We ran PBE on NaIn [Fd-3m] (-1.2% biaxial strain in the (001) plane) and found that its V/N is 25 Å³ per atom. In experiments on unstrained NaIn (Fd-3m), the volume is 24.63 Å³/atom (diffraction). We ran PET-OMAD-S (machine-learned potential) on CsCl-type YTl [Pm-3m] and found that its V/N is 26 Å³ per atom. As measured, it has a volume of 26.39 Å³/atom (diffraction). We ran PBE on ScInN2 [P3m1] and found that its formation enthalpy is -0.8 eV per atom. When niccolite (nickel arsenide) is calculated with r²SCAN+rVV10 (remark: doubtful), the average band velocity magnitude at E_F is 6.043 10⁵ m/s. When Rb2NaCoF6 [Fm-3m] is calculated with r²SCAN+U, the magnetic moment per atom is 0.0 μB per atom. We ran r2SCAN on NaMn3O6 [P1] and found that its mass per unit volume is 4.29 g/cc and its cohesive energy (E_coh) is 4.81 eV per atom. When Ba2GdSbO6 double perovskite is calculated with PBE, the magnetic moment per atom is 0.0 μB per atom. When CsPt2Hg2 [I4/mmm] is calculated with r²SCAN+rVV10, the mass per unit volume is 12.33 g/cc, the cohesive energy (E_coh) is 2.94 eV per atom and the DOS at E_F is 0.42 per eV per atom. We ran r2SCAN on CsNaSnTe5 [I4/mcm] and found that its magnetic moment per atom is 0.0 μB per atom. When Li4PdO4 [Pc] is calculated with r2SCAN, the mass per unit volume is 4.12 g/cc, the E_compound − E_competing phases is 58 meV atom⁻¹ and the cohesive energy (E_coh) is 3.98 eV per atom. We ran r²SCAN+U on Li6CuFe2O10 [P-1] (remark: the magnetic order is undecided) and found that its magnetic moment per atom is 0.4 μB per atom. We ran Boltzmann equation in r²SCAN+rVV10 on NaCl-type sodium iodide (temperature: 300) and found that its average lattice thermal conductivity at 300 K (r2SCAN+rVV10) is 2.15 W/(m·K). Experimentally, it has a thermal conductivity of 1.33 W/(m K) (NaCl structure, 298 K). When substitutional Pb on the Al site (Pb_Al) in B20 PtAl [P213] (1 in 16) is calculated with PBEsol, the unit-cell edge length a is 4.904 angstrom, the doped-site bond distance d_avg, averaged over the 7 nearest neighbours is 2.748 angstrom and the ΔV/V (per-atom volumes) is 2.466 %. We ran HSE (33% exact exchange) defect energies in mass action on a solid solution of 45 mol% GaAs in GaSb, Zn-doped at a level of 10^20 cm⁻³, grown under hydrogen (10^−1 bar, 700 °C, anion share 0.5) and thermally annealed at 450 °C and found that its log10 hole carrier concentration (cm-3) is 20.00, its common logarithm of the compensating charge per cubic centimetre is 15.79 and its chemical-potential supersaturation is -0.135 eV. When rock-salt SrS [Fm-3m] is calculated with a calculation of effective masses (r²SCAN on HSE06+D3's structure, without spin-orbit coupling), the hole effective mass in the lightest direction is 0.88 m0, the hole effective mass in the heaviest direction is 0.88 m0, the splitting between the top two valence bands at the VBM is 0.00 eV, the minimum energy separation to the next conduction band for states near the CBM is 4.08 eV and the smallest energy separation to the next band among states near the valence band maximum is 0.00 eV. When BP (boron phosphide) [P-6m2] is calculated with SevenNet-l3i5 (machine-learned potential), the V/N is 11 Å³ per atom. Measurements on BP (F-43m) find a volume of 11.68 Å³/atom (diffraction).